LaBiCu2O2S2 (space group P4mm) | DFT (r2SCAN) | u_rms of O along c at 298 K: 0.095 Å | O RMS displacement ⊥ c at 298 K: 0.081 Å | u_rms of S along c at 298 K: 0.098 Å | S RMS displacement ⊥ c at 298 K: 0.098 Å
Mn3PaO6 (space group P1) | r2SCAN+U | energy above hull (E_hull): 86 meV atom⁻¹ | crystal density: 6.60 g/cm³ | E_form (SOC): -2.646 eV atom⁻¹
(11-20)-oriented Rh2Co3Ni surface (space group P3m1), 3.9 Å thick film | PBEsol+SOC | calculated band gap: 0.00 eV
Rb3Ce2HgS6 (space group C2/m) | r2SCAN+rVV10 | Ce-projected spin moment magnitude from a calculation with spin-orbit coupling: 0.54 μ_B
Zn2MnSe3 (space group Cc), at 300 K | DFT (r2SCAN) | frequency at 50% cumulative lattice thermal conductivity for 100 nm grains: 55 cm-1 | frequency at 90% cumulative lattice thermal conductivity for 100 nm grains: 119 cm-1
Tl2OsBr2Cl4 (space group C2/m) | r2SCAN+rVV10 | electric field gradient (EFG) Vzz at thallium nuclei: 3.88 ×10²¹ V/m² | quadrupole asymmetry parameter for thallium: 0.69 | electric field gradient (EFG) Vzz at bromine nuclei: 32.7 ×10²¹ V/m² | quadrupole asymmetry parameter for bromine: 0.23 | size of the Br NMR quadrupolar coupling CQ: 244 MHz | highest NQR transition frequency for Br: 123 MHz
TlCrSeO6 (space group P312) | DFT (r2SCAN) | electric field gradient (EFG) Vzz at thallium nuclei: -7.03 ×10²¹ V/m² | quadrupole asymmetry parameter for thallium: 0.04 | electric field gradient (EFG) Vzz at chromium nuclei: 1.59 ×10²¹ V/m² | quadrupole asymmetry parameter for chromium: 0.05 | size of the Cr NMR quadrupolar coupling CQ: 5.78 MHz | highest NQR transition frequency for Cr: 2.89 MHz
CaMg2In5 (space group I4/mmm) | DFT (r2SCAN) | E_f: -0.27 eV atom⁻¹
BaPdZrTe3 (space group P2_1/m) | r2SCAN+rVV10 | bulk modulus B0: 49 GPa
3R-ZrCl2 | DFT (r2SCAN) | cohesion energy: 4.70 eV atom⁻¹
Ti2Nb3Cu5 (space group P4/mmm) | DFT (PBEsol) | E_f: 0.02 eV atom⁻¹
CuTiS2 (space group R3m) | DFT (r2SCAN) | Cu 3d projected DOS at the Fermi level (states/eV per Cu atom): 0.062 | Ti 3d projected DOS at the Fermi level (states/eV per Ti atom): 0.75 | S 3p projected DOS at the Fermi level (states/eV per S atom): 0.059
Na2PHS4 (space group Pmn2_1) | r2SCAN+rVV10 | energy above hull (E_hull): 62 meV atom⁻¹ | cohesive energy: 3.29 eV atom⁻¹ | crystal density: 1.88 g/cm³
ordered Ga0.5Al0.5P (space group P-4m2), n-type carriers | r2SCAN + spin-orbit coupling | maximum power factor divided by relaxation time at 300 K: 13 ×10¹⁰ W/(m K² s) | maximum power factor divided by relaxation time at 600 K: 43 ×10¹⁰ W/(m K² s) | maximum power factor divided by relaxation time at 900 K: 87 ×10¹⁰ W/(m K² s)
C4H8MgN2O8S (space group P-1) | r2SCAN+rVV10 | electric field gradient (EFG) Vzz at magnesium nuclei: 0.42 ×10²¹ V/m² | quadrupole asymmetry parameter for magnesium: 0.31 | size of the Mg NMR quadrupolar coupling CQ: 2.04 MHz | highest NQR transition frequency for Mg: 0.601 MHz | electric field gradient (EFG) Vzz at sulfur nuclei: 22.1 ×10²¹ V/m² | quadrupole asymmetry parameter for sulfur: 0.36
Al5N3PSb (space group R3m) | hybrid DFT (HSE06) (remark: doubtful: it includes the strain energy of another functional's geometry) | E_f: -0.77 eV atom⁻¹
La8RuGe2 (space group C2/m) | DFT (r2SCAN) | size of the Ge NMR quadrupolar coupling CQ: 16.7 MHz | highest NQR transition frequency for Ge: 2.71 MHz
ordered SnS1.2Te0.8 (space group P3m1) | DFT-LDA | calculated band gap: 0.00 eV
NiMnV4O12 (space group C2) | r2SCAN+U | second-order elastic constant C44: 26.8 GPa | second-order elastic constant C55: 32.7 GPa | second-order elastic constant C66: 45.0 GPa | second-order elastic constant C15: -0.8 GPa | second-order elastic constant C25: -5.9 GPa | second-order elastic constant C35: -0.6 GPa
KNaTe (space group Pnma), K on Na's site, in the growth that favours it most | r2SCAN+rVV10 with HSE06 band edges | E_f(q = +1, EF = E_VBM): 0.08 eV | E_f(q = 0, EF = E_VBM): 0.23 eV
C8H32Mg2N2O24 (space group P-1) | r2SCAN+rVV10 | energy above hull (E_hull): 71 meV atom⁻¹ | cohesive energy: 4.30 eV atom⁻¹ | crystal density: 1.68 g/cm³
Li2MgFeF6 (space group P1) | r2SCAN+U shifted to the HSE06 gap | threshold energy for direct absorption of 1 per micrometer: 7.94 eV | calculated absorption threshold measured from the band-gap energy: 3.58 eV | threshold energy for direct absorption of 10 per micrometer: 8.68 eV | optical absorption coefficient for vertical transitions at a wavelength of 589 nm: 0.00 per μm | ideal solar conversion efficiency of a 0.5 micron thick PV cell without phonon-assisted absorption: 0.0 %
CaGa2S4 (space group Cccm) | r2SCAN+D3(BJ)-ATM | cell volume per atom: 21.8 Å^3/atom [expt.: CaGa2S4 (P21/c): volume = 22.55 Å³/atom (270 K, diffraction)]
(Ta2O5)0.315(Al2O3)0.298(ZrO2)0.387 glass | r2SCAN+rVV10 (remark: a learned potential made the glass) | specific heat capacity in the harmonic approximation at 500 K: 0.483 J/g·K | specific heat capacity in the harmonic approximation at 600 K: 0.503 J/g·K